DFT results

* Np2O2Cl4F (space group C2/m): r2SCAN+U mean Bader charge (Np) 2.63 e, mean Bader charge (O) -1.02 e, mean Bader charge (Cl) -0.62 e, mean Bader charge (F) -0.74 e
* natalyite (NaVSi2O6): BEEF-vdW bulk modulus 110 GPa [measured: bulk modulus 114.7 GPa (single crystal, single-crystal XRD in diamond-anvil cell to 11 GPa)]
* titanium tin antimonide Ti4SnSb2 (space group I-42d): DFT-r2SCAN states at the Fermi level per eV per atom of its element (Ti 3d) 0.70, states at the Fermi level per eV per atom of its element (Sn 5s) 0.006, states at the Fermi level per eV per atom of its element (Sn 5p) 0.088, states at the Fermi level per eV per atom of its element (Sb 5s) 0.006, states at the Fermi level per eV per atom of its element (Sb 5p) 0.065
* molybdenum aluminum silicide Mo2AlSi3 (space group P1): DFT-r2SCAN formation energy -0.45 eV/atom
* tetragonal dibarium magnesium disilicate, substitutional nitrogen on the oxygen site, 2c site (0, 0.5, 0.86): DFT-HSE06 transition level above valence band (+1/0) 0.90 eV, transition level below conduction band (+1/0) 5.37 eV, transition level above valence band (0/-1) 2.55 eV, transition level below conduction band (0/-1) 3.72 eV
* RbSc3O5 (space group Pnma): r2SCAN shifted to the HSE06 gap onset of direct absorption at 1 per μm 6.11 eV, theoretical onset above band gap 0.49 eV, onset of direct absorption at 10 per μm 6.39 eV, direct absorption at 589 nm 0.00 per μm, efficiency of an ideal solar cell 0.5 μm thick by direct absorption 0.0 %
* monoclinic argentic oxide: HSE06+SOC undoped Seebeck coefficient (600 K) -298 μV/K, undoped Seebeck coefficient (900 K) -200 μV/K
* MnN (manganese mononitride) (space group P6_3/mmc): DFT-r2SCAN nearest neighbours (Mn–N) 2.10 Å